First-principles data

When AgCdICl2 (Cm) is calculated with r²SCAN, the electron band mass is 0.32 mₑ.

We ran PBEsol on tetragonal BST 50/50 (BaSrTi₂O₆) (P4/mmm, No. 123) and found that its average volume per atom is 12.2 Å³ per atom.

When monoclinic AsISe (P2₁/c, No. 14) is calculated with vdW-DF3-opt2 (remark: it relaxed far from the starting structure), the ΔHf is -0.17 eV atom⁻¹.

When tetragonal CuH₄KNa₂ (I4̄, No. 82) is calculated with r²SCAN, the distance to the convex hull is 89 meV atom⁻¹, the cohesion energy is 2.18 eV atom⁻¹ and the crystal density is 2.08 g/cm3.

We ran r²SCAN on hexagonal Al₁₂Pd₇Sr₂ (P6̄, No. 174) and found that its electronic density of states at the Fermi level N(EF) is 0.36 per eV per atom.

When a neutral Fe-on-Ni antisite (site 4 of 4) in MnFePd2Ni4 (Pmm2) (32-atom cell) is calculated with r²SCAN, the average outward movement of the atoms coordinating the defect site is 0.016 Å and the largest host-atom relaxation distance is 0.042 Å.

We ran r²SCAN on orthorhombic BaCa₆Mg₆ (Immm, No. 71) and found that its closest Mg–Mg contact distance is 3.30 Å, its minimum Ca–Mg interatomic distance is 3.44 Å, its closest Ca–Ca contact distance is 3.51 Å and its minimum Ba–Ca interatomic distance is 3.95 Å.

We ran r²SCAN on marcasite-type OsP2 (Pnnm) and found that its closest P–P contact distance is 2.24 Å and its minimum Os–P interatomic distance is 2.36 Å.

When monoclinic O₃VZn (C2/c, No. 15) is calculated with r2SCAN+U, the pressure coefficient of the band gap dE_g/dP is -10.0 meV/GPa, the calculated dE_g/d ln V is 1.74 eV, the calculated direct band gap deformation potential ∂Eg,dir/∂ln V is 1.82 eV, the d ln M/d ln V is 0.36 and the B is 174 GPa.

When Ba2La2Si4O13 (P-1) is calculated with r²SCAN, the B/G is 2.32, the longitudinal sound velocity vL is 5.48 km s⁻¹, the transverse speed of sound is 2.87 km s⁻¹, the Debye velocity is 3.21 km s⁻¹, the T_Debye is 395 K and the κ_min is 1.1 W/mK.

We ran r2SCAN shifted to the HSE06 gap on DyNiSb (F-43m) (remark: 4f levels left out) and found that its static refractive index n(0) is 3.99, its clamped-ion dielectric permittivity ε(∞) is 15.9, its refractive index at a wavelength of 589 nm is 4.50, its energy at which direct absorption first reaches 1 per micrometre is 1.54 eV, its calculated blueshift of the absorption onset from the bandgap is 1.09 eV and its energy at which direct absorption first reaches 10 per micrometre is 1.58 eV.

We ran r²SCAN on orthorhombic AuCuY₂ (Amm2, No. 38) and found that its ΔHf is -0.59 eV atom⁻¹.

We ran r2SCAN+U on CmTiO3 (Pnma) and found that its Vzz(Ti) is 6.38 ×10²¹ V/m², its asymmetry parameter of the electric field gradient at Ti is 0.75, its magnitude of e²qQ/h at the Ti site is 38.1 MHz and its highest nuclear quadrupole resonance frequency of titanium is 7.67 MHz.

We ran r2SCAN+rVV10 on amorphous Ge11Se81Te8 (remark: a learned potential made the glass) and found that its cv (harmonic, 500 K) is 0.298 J/g·K and its cv (harmonic, 600 K) is 0.300 J/g·K.

We ran r2SCAN with HSE06 band edges on F on O's site in Bi3Al5O12 (Ia-3d) (in the growth that favours it most) (remark: further charges may be stable) and found that its formation energy (EF = Eg/2) is 0.91 eV.

When tetragonal La₂O₂P₂PdRh (P4̄m2, No. 115) is calculated with r²SCAN, the real part of the dielectric function at 633 nm is 8.3 and the dielectric loss factor ε″ at 633 nm wavelength is 4.1.

When monoclinic La₃P₄Y (P2/c, No. 13) is calculated with r2SCAN+rVV10, the number of 5d electrons per lanthanum atom in filled states is 1.9, the number of 4f electrons per lanthanum atom in filled states is 0.2, the centroid of the occupied La 4f PDOS (EF = 0) is -1.22 eV, the number of 4d electrons per yttrium atom in filled states is 1.8, the number of 3p electrons per phosphorus atom in filled states is 4.0 and the centroid of the occupied P 3p PDOS (EF = 0) is -1.63 eV.

We ran r²SCAN on monoclinic Al₂BaP₂ (P2₁/c, No. 14) and found that its minimum Al–P interatomic distance is 2.41 Å and its minimum Ba–P interatomic distance is 3.20 Å.

We ran r²SCAN on orthorhombic MgPdTe (Pnma, No. 62) and found that its mean Bader atomic volume of magnesium is 6.5 Å^3, its mean Bader atomic volume of palladium is 22.1 Å^3 and its mean Bader atomic volume of tellurium is 35.5 Å^3.

We ran HSE06 on a Zr dopant on an Al site (ZrAl) in sapphire (aluminium oxide) and found that its emission linewidth at room temperature for hole capture by the 0 charge state is 0.79 eV.

We ran r2SCAN+U on monoclinic CrNbO₆Sr₂ (C2/m, No. 12) and found that its single-axis rms displacement u_rms (Sr, 298 K) is 0.083 Å, its single-axis rms displacement u_rms (Cr, 298 K) is 0.052 Å, its single-axis rms displacement u_rms (Nb, 298 K) is 0.053 Å and its single-axis rms displacement u_rms (O, 298 K) is 0.089 Å.

When triclinic Cu₄Mo₅O₁₇ (P1̄, No. 2) is calculated with HSE06 with spin–orbit coupling (remark: The electrons are so heavy that they may hop rather than move in bands, which the calculation assumes), the thermoelectric power of the undoped crystal at 900 K with density-of-states scattering is -175 uV/K.

We ran r²SCAN on CaMgZn4Al4Ge4 (P-3m1) and found that its ΔHf is -0.20 eV atom⁻¹.

When C20H10La2O18 (P-1) is calculated with r2SCAN+rVV10, the Vzz(La) is 7.74 ×10²¹ V/m², the asymmetry parameter of the electric field gradient at La is 0.31, the magnitude of e²qQ/h at the La site is 38.6 MHz and the highest nuclear quadrupole resonance frequency of lanthanum is 8.18 MHz.

We ran r²SCAN on half-Heusler MnPtSn (F4̄3m, No. 216) and found that its calculated band gap is 0.00 eV.

When ZrTi2Co (P4/mmm) is calculated with r²SCAN, the reflectance at a wavelength of 450 nm is 55 %, the reflectance at a wavelength of 550 nm is 57 %, the reflectance at a wavelength of 633 nm is 57 % and the reflectance at a wavelength of 650 nm is 58 %.

When hexagonal Au₃In (P6₃/mmc, No. 194) is calculated with r²SCAN, the Vzz(In) is -4.44 ×10²¹ V/m², the asymmetry parameter of the electric field gradient at In is 0.00, the magnitude of e²qQ/h at the In site is 82.9 MHz and the highest nuclear quadrupole resonance frequency of indium is 13.8 MHz.

We ran r²SCAN on AgPtO3 (Fd-3m) and found that its crystal density is 9.22 g/cm3.

Experiment gives VB2 (P6/mmm) a volume of 7.82 Å³/atom (diffraction). When rhombohedral vanadium diboride (VB₂) (R3̄m, No. 166) is calculated with r²SCAN, the average volume per atom is 8.3 Å³ per atom.

When an Al dopant on a Ti site (AlTi) in monoclinic O₆Si₂Ti (C2/c, No. 15) is calculated with r2SCAN with HSE06 band edges, the emission FWHM at room temperature for electron capture in charge state 0 is 0.82 eV.

When monoclinic AgCd₂InS₄ (Cm, No. 8) is calculated with HSE06, the calculated smallest direct gap is 1.26 eV and the bandgap calculated with spin–orbit coupling (SOC) is 1.25 eV.

We ran r2SCAN+rVV10 on I4/mmm TaNi2(001) on P-3m1 SnS2(0001) (remark: this method failed a lab check: work of separation) and found that its ideal work of separation is 2.96 J/m2.